Simulation summary

hybrid DFT (HSE06) predicts that LiAm(CN2)2 (P21/m) has a computed E_gap of 2.17 eV.
DFT (r2SCAN) predicts that Ga substituting for Cu in L12 AuCu3 (Pm-3m) (1 in 24) (remark: doubtful) has a N(E) within ~0.4 eV of EF of 0.289 states/eV per atom.
LAK predicts that SrHg2InBi (C2/m) ((010) in-plane biaxial strain of -1%) has a computed E_gap of 0.00 eV.
r2SCAN with HSE06 band edges predicts that a missing Ca atom (v_{Ca}) in LiCa7Ge3H3 (Pnma) (crystallographic site 8d, x/a = 0.09, y/b = 0.11, z/c = 0.94) (remark: further charges may be stable) has a number of unpaired spins in charge state -1 of 1 and a number of unpaired spins in charge state -2 of 0.00.
r2SCAN+rVV10 gives C8H34Co4N4O18P6 (P-1) a mean atomic volume of 9.5 A^3/atom. Experiment gives C8H34Co4N4O18P6 (P-1) a volume of 10.04 Å³/atom (293 K, diffraction).
DFT (r2SCAN) gives SrMnAsF (P4/nmm) a net magnetic moment μ of 0.00 μB per atom.
r2SCAN+rVV10 gives the α-Pt2Si(100)/trigonal Sm2O2S(01-11) interface a shortest interatomic distance across the interface of 1.75 Å and a dipole-induced potential shift at the interface of 1.94 eV.
r2SCAN+rVV10 gives ordered CsYbSb0.5P0.5 (P4mm) an Yb–P nearest-neighbor distance of 2.86 Å, an Yb–Sb nearest-neighbor distance of 3.11 Å, a Cs–Sb nearest-neighbor distance of 3.78 Å and a Cs–P nearest-neighbor distance of 3.87 Å.
DFT (r2SCAN) gives RhAuZn2 (P4/mmm) a superconducting critical temperature Tc at μ* = 0.10 of 0.00 K and a superconducting critical temperature Tc at μ* = 0.16 of 0.00 K.
r2SCAN with spin–orbit coupling gives MnPd2Au9 (P4/mmm) a m_orb(Pd) for M ∥ c of 0.008 μ_B and a m_orb(Pd) for M ∥ a of 0.011 μ_B.
r2SCAN with HSE06 band edges predicts that Mg on Al's site in Ba3Al4O9 (P-1) (site 2i at 0.41 0.18 0.81, in the growth that favours it most) (remark: further charges may be stable) has a formation energy at the VBM for charge state +1 of 1.76 eV, a formation energy at the VBM for charge state 0 of 1.50 eV and a formation energy at the VBM for charge state -1 of 2.92 eV.
DFT (r2SCAN) predicts that Mg4Ni3In8 (P-4m2) has a crystallographic density Dx of 6.42 g/cm3.
DFT (r2SCAN) gives an Al substitutional on Si (Al_{Si}) in Y3Co7Si2 (C2/m) (1 in every 6 substituted) a N(E) within ~0.4 eV of EF of 0.715 states/eV per atom, a spin polarization near the Fermi level of -32.95 %, a total spin moment per cell of 20.38 μ_B and a largest single-site spin moment (m_max) of 1.821 μ_B.
DFT (r2SCAN) gives HfPtSi (Pnma) a formation energy from the elements of -1.16 eV/atom.
MACE-MPA-0+D3(BJ) (machine-learned potential) gives Ga2Si4O11 (P-1) a mean atomic volume of 13.8 A^3/atom.
SevenNet-0 (machine-learned potential) predicts that TaRhCoPt (Pmmm) (ε_[001] = +1%, uniaxial) has a mean atomic volume of 14.5 A^3/atom.
SevenNet-0 (machine-learned potential) gives ScPdNi4 (F-43m) (ε_[110] = -1.5%, uniaxial) a lowest zone-centre optic mode frequency (negative when imaginary) of 80.39 cm^-1.
hybrid DFT (HSE06) gives In4Al3As6Sb (R3m) a computed lowest direct band-gap energy E_dir of 0.840 eV.
r2SCAN+rVV10 gives I-42d CuInSe2(110) on P-4m2 InGaP2(100) [zincblende (110)] a work of separation (WoS) of 1.46 J m-2, a shortest interatomic distance across the interface of 2.21 Å and a dipole-induced energy shift at the interface of -0.08 eV.
mBEEF gives MoB (molybdenum monoboride) (I41/amd) a mean atomic volume of 10.1 A^3/atom. In the lab, MoB (I41/amd) shows a volume of 10.23 Å³/atom (diffraction).
DFT (r2SCAN) gives RbSc(SO4)2 (P-3m1) a rubidium electric field gradient (Vzz) of 1.48 ×10²¹ V/m², a quadrupole asymmetry parameter for rubidium of 0.00, an absolute value of eQV_zz/h at the rubidium nucleus of 4.78 MHz, a highest zero-field quadrupole resonance frequency of the Rb nuclei of 2.39 MHz, a scandium electric field gradient (Vzz) of 0.174 ×10²¹ V/m² and a quadrupole asymmetry parameter for scandium of 0.00.
DFT (r2SCAN) predicts that LuOs2Al10 (Cmcm) has a bulk modulus K of 132 GPa.
DFT (r2SCAN) gives CuAg12Au3 (P4/mmm) a mean atomic volume of 17.0 A^3/atom.
MACE-MPA-0 (machine-learned potential) gives ZrTaAg8 (Cmmm) a Voigt–Reuss–Hill shear modulus of 26.68 GPa, an aggregate Young's modulus Y (VRH) of 73.17 GPa, a Hill-averaged Poisson ratio of 0.371, a polycrystalline P-wave velocity of 3.558 km s⁻¹, a shear sound speed (polycrystalline) of 1.611 km s⁻¹ and a θD from the mean sound velocity of 205.1 K.
r2SCAN+rVV10 with HSE06 band edges gives O on Bi's site in BaMg2Bi2 (P-3m1) a number of unpaired spins in charge state +1 of 0.00, a number of unpaired spins in charge state 0 of 1 and a number of unpaired spins in charge state -1 of 0.00.
r2SCAN+rVV10 gives C20H18N4O15P2V4 (P-1) a 300 K effective density of valence-band states NV of 1.4e+21 per cm³ and an energy separation to the next valence band of the same spin of 1.31 eV.
r2SCAN+rVV10 gives HgSbP (P3m1) (absolute temperature 300 K) a cubic-to-harmonic force ratio in percent at classical thermal displacements of 25, a percent of heat-carrying phonon scattering due to four-phonon processes of 19 and a percentage of κ_lat carried by phonon coherences of 6.
DFT (r2SCAN) gives Zr2Pt2Cu2InAl (P-4m2) a bare plasma frequency ωpl of 2.91 eV, a √⟨v_F²⟩ of 3.77 ×10⁵ m/s, a ρ·λ of 23.9 ×10⁻¹⁶ Ω m², a smallest intraband plasma frequency of 2.79 eV, a largest principal value of ωp of 2.97 eV and an electrical resistivity times electron mean free path (ρ·λ) for transport along the best axis of 23.6 ×10⁻¹⁶ Ω m².
r2SCAN+rVV10 predicts that Tl2SnIBrCl2 (I4mm) has a formation energy from the elements of -0.94 eV/atom.
r2SCAN+rVV10 predicts that C10H12N2O10Zn2 (P21/c) has a CBM effective mass of 46.00 mₑ.
DFT (r2SCAN) gives TiPd4Pt (C2/m) a bare plasma frequency ωpl of 4.58 eV, a √⟨v_F²⟩ of 4.41 ×10⁵ m/s, a ρ·λ of 11.4 ×10⁻¹⁶ Ω m², a smallest intraband plasma frequency of 4.27 eV, a largest principal value of ωp of 4.78 eV and an electrical resistivity times electron mean free path (ρ·λ) for transport along the best axis of 10.6 ×10⁻¹⁶ Ω m².
DFT (r2SCAN) predicts that ZnTiSiO5 (Cc) has a second-order elastic constant C44 of 53.2 GPa, a second-order elastic constant C55 of 69.8 GPa, a second-order elastic constant C66 of 83.1 GPa, a second-order elastic constant C15 of 16.0 GPa, a second-order elastic constant C25 of -8.2 GPa and a second-order elastic constant C35 of -10.0 GPa.